Calculated properties

HSE06 gives Cs3ScU2Se6 [No. 12] a calculated band gap of 0.80 eV.

r²SCAN+rVV10 gives amorphous Bi55Zr23Ta22 oxide (remark: a learned potential made the glass; this method failed its lab check; its conductivities tend to be low) an Allen-Feldman thermal conductivity at 600 K of 0.693 W m⁻¹ K⁻¹.

a hybrid's calculation of manganese's light (HSE06 ΔSCF on r²SCAN+U's structure, scaled to measurement) predicts that Mg2ZnS3 [No. 36] (ion: Mn2+, site: Zn) has a Mn²⁺ emission energy of 2.167 eV.

r²SCAN+rVV10 predicts that C15H19NO2S [No. 2] has a dNN(C–H) of 1.08 Å, a dNN(O–N) of 1.23 Å, a distance between nearest carbon atoms of 1.33 Å and a dNN(C–S) of 1.82 Å.

r²SCAN+rVV10 shifted to the HSE06 gap gives Sn(NH2)2F2 [No. 12] a refractive index extrapolated to infinite wavelength of 1.65, an electronic dielectric constant of 2.72, a refractive index n (λ = 589 nm) of 1.67, a long-wavelength birefringence of 0.105, a birefringence (λ = 589 nm) of 0.117 and an Abbe no. of 55.

r²SCAN+rVV10 with HSE06 band edges gives La on Sr's site in Sr2SnS4 [Ama2] (site 4a at 0 0 0, in the growth that favours it most) (remark: further charges may be stable) an E_form at the VBM (q = +1) of -1.58 eV.

r²SCAN+rVV10 predicts that La4AsP3 [No. 65] has an incompressibility of 76 GPa.

r²SCAN shifted to the HSE06 gap gives alpha-Li2O a refractive index extrapolated to infinite wavelength of 1.61, an electronic dielectric constant of 2.60, a refractive index n (λ = 589 nm) of 1.63, an Abbe no. of 54, an absorption threshold for vertical transitions at α = 1 μm⁻¹ of 7.16 eV and a calculated absorption onset relative to the band gap of 0.51 eV. Experiment gives it a refractive index of 1.644 (cubic, at 589 nm, 298 K) and an electronic permittivity of 2.68 (infrared reflectivity).